First-principles data

DFT (r2SCAN) predicts that tetragonal sodium gadolinium tungstate (NaGdW2O8) [I-4] has a 16 component of the elastic stiffness tensor in Voigt notation of 19.6 GPa.
Experimentally, ZnSnP2 (I-42d) has a surface ionisation energy of 5.2 eV. DFT (r2SCAN) predicts that a chalcopyrite zinc tin phosphide(001) slab [I-42d] (terminated by half a layer of P over ZnSn, from the bulk band edges) has a surface IP of 5.4 eV.
r2SCAN+rVV10 and PBEsol+U gives 2H-chromium disulfide a static dielectric constant ε_0 of 25.
DFT (r2SCAN) gives monoclinic Pd8GeTe2 [C2/m] an imaginary dielectric function ε_2 (interband only) at 3 eV of 10 and an imaginary dielectric function ε_2 (interband only) at 5 eV of 6.6.